optB88-vdW predicts that a sheet of TaSe2 (P63/mmc) (3 layers) has a cleavage energy of 0.4 J/m². PET-OMat-S (machine-learned potential) predicts that AgAuI2 (I4/mcm) has a min. optical phonon freq. at Γ (imag. as negative) of -91.80 cm^-1. DFT-PBEsol gives zinc blende ZnO (-4.5% uniaxial deformation along [111]) an incompressibility of 154 GPa. Experimentally, unstrained ZnO (P63mc) has a bulk modulus of 141.4 GPa. DFT-HSE06 gives Hg6S3F2 (Fmm2) a calculated min. direct gap of 2.17 eV. DFT-r2SCAN gives beta-lithium boron nitride a density ρ of 1.78 g/cm³, an E_hull (compound itself excluded from the hull) of -203 meV atom⁻¹ and an atomisation energy per atom of 4.38 eV atom⁻¹. In experiments on it, the density is 1.737 g/cm³ (β, monoclinic, calculated from X-ray cell). DFT-PBEsol gives Zr2NbCN2 (P3m1) a density ρ of 7.533 g/cm³, a nearest-neighbor distance averaged over all atoms of 2.245 Å, an a-axis lattice constant of 3.205 Å, a length of lattice vector c of 7.816 Å and a mean distance d_avg of the 6 nearest atoms from the Zr site of 2.276 Å. DFT-PBE gives V3Fe3BeB2 (P-62m) a V/N of 10 Å^3/atom. isotropic Eliashberg theory in PBEsol predicts that BaGaSi (P63/mmc) has a T_c (isotropic Migdal–Eliashberg) of 5.7 K. DFT-PBE gives BaPtSi (P213) a net magnetization of 0.0 μ_B/atom. diffusion Monte Carlo on cohesion (with LDA's fixed nodes) predicts that Sb2O5 (C2/c) has a DMC atomization energy per atom of 4.29 eV atom⁻¹. When it is measured, the cohesive energy is 4.2 eV per atom. r²SCAN+U gives LuMnMo2ReO12 (R3) a largest site-resolved magnetic moment of 4.03 μB, a net magnetization of 0.00 T and an energy by which FM order is favored over the best competing order of -5 meV per magnetic atom. DFT-PBEsol predicts that La3Al2Si2 (Immm) (remark: the magnetic order is undecided) has a net magnetization of 0.1 μ_B/atom. DFT-r2SCAN gives KAu(BrO3)4 (P1) a calculated min. direct gap of 2.63 eV. DFT-r2SCAN predicts that CsBiW2O8 (P-3) has a density ρ of 5.27 g/cm³ and an atomisation energy per atom of 5.60 eV atom⁻¹. DFT-r2SCAN predicts that TaBeB4 (Cmmm) has a density ρ of 8.01 g/cm³, an atomisation energy per atom of 6.29 eV atom⁻¹ and a density of states at the Fermi level of 0.19 per eV per atom. DFT (LDA) predicts that rock salt lanthanum arsenide has an average DOS within approximately ±0.2 eV of the Fermi level of 0.118 states/eV per atom. r²SCAN, of the electrons alone, at long wavelengths predicts that RbAuP (P41212) has a n_max − n_min of 0.131 and a n of 2.582. r²SCAN+rVV10 gives AgCu3Cl4 (P-43m) a calculated min. direct gap of 0.77 eV. DFT-PBEsol predicts that L12 LaPd3 (Pm-3m) (-3.6% biaxial strain in the (001) plane) has a resistivity ρ at 300 K of 8 uOhm cm. r²SCAN+rVV10 gives Li2Si6O13 (Cc) a frequency of the lowest-lying optic mode at the zone centre of 49 cm^-1 and a highest zone-centre vibrational frequency including the LO shift of 1270 cm^-1. r²SCAN+rVV10 predicts that GaAl (P3m1) has a calculated bandgap of 0.0 eV. DFT-PBEsol predicts that MoTaW2 (P4/mmm) has an elastic constant C13 of 183.1 GPa, an elastic constant C33 of 489.8 GPa, an elastic constant C44 of 114.0 GPa, a Poisson's ratio from the Hill-averaged bulk and shear moduli of 0.306, a polycrystalline longitudinal sound velocity of 5.215 km s⁻¹ and an isotropic aggregate V_S of 2.757 km s⁻¹. DFT-PBE gives TiNb2MoN4 (R-3m) a net magnetization of 0.0 μ_B/atom. DFT-PBE predicts that Pt3Ga (I4/mcm) has a V/N of 15 Å^3/atom. Experimentally, Pt3Ga (P4/mbm) has a volume of 14.76 Å³/atom (diffraction).